Calculated properties

formula, space group, functional, bulk modulus [GPa], experiment
anatase titanium dioxide, -, r2SCAN, 199, "bulk modulus 178 GPa (powder, high-pressure X-ray diffraction)"
Gd2 In1 Zn2, P4/mbm, PBEsol, 66, -
As2 Au1 Sn1, C2/m, r2SCAN, 66, -
La3 Pt1 Si2, Pnma, PBEsol, 62, -